Calculated properties

1. orthorhombic CaZrO3: B3LYP volume per atom 13.1 A^3/atom [expt.: volume 12.87 Å³/atom (diffraction)]
2. K2Zn2Be3F12 [P213]: r²SCAN volume per atom 12.8 A^3/atom [expt.: volume 12.89 Å³/atom (diffraction)]
3. NaLaTi2Bi2O2 [P4/nmm]: r2SCAN+rVV10 volume per atom 20.4 A^3/atom
4. Mg2GaAs (magnesium gallium arsenide) [Cm]: r²SCAN volume per atom 21.7 A^3/atom
5. intermetallic PuSn3 [Pm-3m]: r²SCAN volume per atom 25.5 A^3/atom [expt.: volume 24.81 Å³/atom (diffraction)]
6. Sc2BiAs (scandium bismuth arsenide) [P4/nmm]: r²SCAN volume per atom 23.9 A^3/atom
7. beta-NiGa: r2SCAN+D4 volume per atom 11.8 A^3/atom [expt.: volume 12.02 Å³/atom (diffraction)]
8. intermetallic PdNiSn4 [P4/mmm], under uniaxial strain of +0.75% in the [001] direction: SevenNet-l3i5 (machine-learned potential) volume per atom 22.2 A^3/atom
9. intermetallic W4Cu3 [P6/mmm]: GGA-PBEsol volume per atom 13.7 A^3/atom
10. HgZrS2 (mercury zirconium sulfide) [P2/m]: r2SCAN+rVV10 volume per atom 25.0 A^3/atom
11. Na2NbReO6 [P21/c]: r²SCAN volume per atom 11.5 A^3/atom
12. CdI2-type MnI2: revPBE+D3 (remark: D3 may have made this false) volume per atom 31.2 A^3/atom
13. TlZrF7 (thallium zirconium fluoride) [P2_1/c]: GGA-PBEsol volume per atom 14.8 A^3/atom
14. In7GaSe8 [R3m]: r²SCAN volume per atom 30.1 A^3/atom
15. C11H10MoNO4Pt [P-1]: r2SCAN+rVV10 volume per atom 10.6 A^3/atom
16. YbRhGe (ytterbium rhodium germanide) [Pnma]: r²SCAN volume per atom 18.4 A^3/atom
17. Cu5Ge (copper germanide) [R32], biaxial ε∥ = +0.8%, (0001) plane: SevenNet-0 (machine-learned potential) volume per atom 12.5 A^3/atom
18. K3CoO2 (potassium cobalt oxide) [Pnma]: r²SCAN volume per atom 21.4 A^3/atom
19. stannite-type Cu2CdGeTe4: r2SCAN+rVV10 volume per atom 28.2 A^3/atom
20. Ge9O17 [P2_1]: r²SCAN volume per atom 9.8 A^3/atom
21. Zr2Ge (zirconium germanide) [I4/mcm]: TM volume per atom 19.7 A^3/atom
22. Ba2Pt2Au2BiAsP2 [P4mm]: r²SCAN volume per atom 22.3 A^3/atom
23. ScTi3Sb2 (scandium titanium antimonide) [I4mm]: r²SCAN volume per atom 20.1 A^3/atom
24. Fe6In2SnSb [P-6m2]: GGA-PBEsol volume per atom 15.9 A^3/atom
25. Hf2Mn3Ga [R-3m]: PET-OMat-S (machine-learned potential) volume per atom 14.6 A^3/atom
26. intermetallic Cr3CoAl4 [P4/mmm]: r²SCAN volume per atom 13.3 A^3/atom
27. intermetallic Hf2Zr2RuRh3 [Amm2], 1/1 SL: PET-OMat-S (machine-learned potential) volume per atom 17.9 A^3/atom
28. PbSnSeTe [P4mm]: GGA-PBEsol volume per atom 30.0 A^3/atom
29. Ca2VO4 (calcium vanadium oxide) [I4/mmm]: r²SCAN volume per atom 11.8 A^3/atom
30. Pt2ZrTeSe5 [Cm]: HSE (remark: doubtful: it relaxed to a cell whose proportions differ from the given one's by over 8%) volume per atom 27.3 A^3/atom
31. intermetallic ScZrTa3Os5 [R3m]: r²SCAN volume per atom 16.2 A^3/atom